First-principles data

K2TcF6 [P42/mnm]; r2SCAN shifted to the HSE06 gap; static index of refraction (electronic only): 1.44; optical permittivity ε<sub>opt</sub>: 2.08; 589 nm refractive index: 1.45; long-wavelength Δn: 0.013; birefringence Δn at 589 nm: 0.014; V-number: 62
perovskite KZnF<sub>3</sub> [Pm-3m]; AM05; average volume per atom: 13.6 A^3/atom; vs experiment: volume 13.29 Å³/atom (diffraction)
L21 Co<sub>2</sub>VSi; r²SCAN; G: 110 GPa; Young's modulus E: 287 GPa
cubic BaCoZn<sub>3</sub> [Pm-3m]; r²SCAN (remark: metallic, and in good metals electrons carry most of the heat); K/G: 2.14; longitudinal sound velocity: 3.98 km s⁻¹; transverse speed of sound: 2.14 km s⁻¹; average sound velocity: 2.39 km s⁻¹; θ<sub>D</sub>: 257 K; minimum phonon thermal conductivity: 0.60 W/m·K
tetragonal FePtPdNi [I-4m2], (100)-oriented surface, 5.7 Å film; PBEsol+DMFT; maximum long-time d-shell magnetic moment in the paramagnetic phase: 2.978 μ_B; largest instantaneous d-shell magnetic moment: 3.087 μ_B
SrPd12P6 [R-3m]; r²SCAN; wavelength at the reflectance minimum: 400 nm; reflectance at the dip: 34 %
monoclinic Ta<sub>3</sub>WMo [C2/m], (110)-oriented surface, 8.6 Å film; r²SCAN; WF: 4.28 eV
cubic Mo<sub>4</sub>Ni<sub>2</sub>C [Fd-3m]; r²SCAN; ħω_ph at 50% of cumulative ρ(77 K): 17 meV
trigonal GeAs<sub>4</sub>Se<sub>7</sub> [P-3m1]; r2SCAN+rVV10 (remark: has imaginary modes; without LO-TO splitting); highest-frequency Γ mode without LO–TO splitting: 251 cm^-1
SrSi/β-Ga<sub>2</sub>O<sub>3</sub>(010); r2SCAN with HSE06 band edges (remark: this method failed its lab check); E<sub>c</sub> − E<sub>F</sub> at the interface: 0.35 eV; E<sub>F</sub> − E<sub>v</sub> at the interface: 3.84 eV
cubic La<sub>3</sub>AlO [Pm-3m], +2.25% shear strain between [110] and [001]; HSE (remark: without LO-TO splitting); highest-frequency Γ mode without LO–TO splitting: 361 cm^-1
alpha-Fe<sub>6</sub>Ga<sub>5</sub>, (001)-oriented surface, Fe termination above Ga and, on the other side, 2 Ga termination above 2 Fe; r²SCAN; mean specific surface energy: 1.62 J/m^2; azimuthally averaged mean surface stress (tensile > 0): 1.2 N/m
hexagonal SrHSI [P6<sub>3</sub>mc]; HSE (remark: doubtful: the cell may not be fully relaxed; without LO-TO splitting); highest-frequency Γ mode without LO–TO splitting: 2705 cm^-1
tetradymite Bi<sub>2</sub>Te<sub>2</sub>S; B3LYP; calculated minimum direct band gap: 1.154 eV; vs experiment: band gap 0.22 eV (polycrystal, from the Seebeck coefficient against temperature)
rhombohedral CaMg<sub>3</sub>Br<sub>8</sub> [R-3m]; r2SCAN+rVV10 shifted to the HSE06 gap; static index of refraction (electronic only): 1.83; optical permittivity ε<sub>opt</sub>: 3.33; 589 nm refractive index: 1.86; long-wavelength Δn: 0.027; birefringence Δn at 589 nm: 0.030; V-number: 36
Cs4Hg2PbSn [Amm2]; r2SCAN shifted to the HSE06 gap + SOC; calculated absorption onset energy minus bandgap: 0.08 eV; optical absorption edge at 10 μm⁻¹ (direct transitions only): 1.41 eV; linear absorption coefficient (direct transitions, 589 nm): 55 per μm; ideal solar conversion efficiency of a 0.5 micron thick PV cell without phonon-assisted absorption: 22.4 %
PbS [Cmcm], Pb 4f7/2 core level; HSE; core-level binding energy referenced to the VBM: 135.52 eV
L12 Cu3Au [Pm-3m]; r2SCANh; θ<sub>D</sub>: 282 K; vs experiment: Debye temperature 285 K (calorimetric, ordered)
film of F-43m AlAs(110) on P6<sub>3</sub>/mmc MoSe<sub>2</sub>(0001); r2SCAN+rVV10; W<sub>sep</sub>: 0.242 J/m^2; shortest interatomic distance across the interface: 3.45 angstrom; dipole-induced potential shift at the interface: -0.0709 eV
Hf on BP(001); r²SCAN; interface energy: -0.148 J/m^2
rhombohedral Fe<sub>2</sub>Ru<sub>3</sub>Ge [R-3m]; r²SCAN; theoretical density: 10.16 g/cc; energy above the convex hull of competing phases: 263 meV per atom; atomization energy per atom: 5.24 eV per atom; DOS(E<sub>F</sub>): 0.87 per eV per atom
rhombohedral YScIn<sub>2</sub>N<sub>4</sub> [R-3m]; HSE; calculated minimum direct band gap: 3.126 eV
orthorhombic Ba<sub>2</sub>YGaTe<sub>5</sub> [Cmc2<sub>1</sub>], Ba vacancy (V<sub>Ba</sub>), site 4a at 0 0.13 0.36; r2SCAN+rVV10 with HSE06 band edges (remark: further charges may be stable); no-phonon line energy for electron trapping by the defect in charge state -1: 0.48 eV; Franck–Condon shift for electron capture at charge -1: 0.37 eV; mean phonon energy ħω for electron capture at q = -1: 14 meV; Huang–Rhys factor (lower bound) for electron capture in the -1 charge state: 26.3; classical NMP barrier (e⁻ capture, initial charge state -1): 0.01 eV
RaMg2(AsO4)2 [R-3]; r²SCAN; calculated minimum direct band gap: 4.51 eV; calculated energy gap including spin-orbit interaction: 4.45 eV
orthorhombic K<sub>3</sub>LiAs<sub>2</sub>O<sub>7</sub> [C222<sub>1</sub>]; r²SCAN; density-of-states mass of conduction electrons: 0.54 m0; effective conduction band density of states (300 K): 1e+19 cm^-3; energy difference between the first and second conduction bands: 0.61 eV; valence-band hole effective mass: 20 m0; DOS effective mass m*<sub>DOS</sub> (holes): 16 m0; effective density of states in the valence band at 300 K: 1.6e+21 cm^-3
trigonal Cs<sub>3</sub>NaZn<sub>2</sub>F<sub>9</sub> [P-3m1]; HSE; calculated energy gap for one spin direction: 7.97 eV
antiperovskite Mn3AgN [Pm-3m]; r²SCAN; unscreened plasma frequency: 2.71 eV; root mean square (RMS) electron velocity on the Fermi surface: 3.83 ×10⁵ m/s; ρλ: 29.3 ×10⁻¹⁶ Ω m²; degree of transport spin polarisation: 55 %
orthorhombic Sc<sub>2</sub>S<sub>3</sub> [Fddd]; HSE06 + SOC; undoped a-axis Seebeck coefficient at 900 K: -371 μV/K; undoped b-axis Seebeck coefficient at 900 K: -331 μV/K; S<sub>c</sub> (undoped, 900 K): -287 μV/K
NaCa2RhO4 [Cmmm]; r²SCAN; mean Bader atomic volume of sodium: 8.2 Å³; mean Bader atomic volume of calcium: 11.0 Å³; mean Bader atomic volume of rhodium: 13.2 Å³; mean Bader atomic volume of oxygen: 13.6 Å³
matlockite-type BiOI; r2SCAN + SOC; thermopower S (undoped, T = 900 K): -450 μV/K
Au2AgCd [P4/mmm]; HSE; N(E) within ~0.4 eV of E<sub>F</sub>: 0.230 states/eV per atom; maximum phonon frequency at Γ (simulation cell): 143.3 cm^-1
Fm-3m Cu(111)/I-42m Cu<sub>2</sub>CdSiTe<sub>4</sub>(001); r2SCAN+rVV10 with HSE06 band edges (remark: this method failed a lab check: a barrier's change between two metals on one substrate); E<sub>c</sub> − E<sub>F</sub> at the interface: 0.32 eV; E<sub>F</sub> − E<sub>v</sub> at the interface: 0.82 eV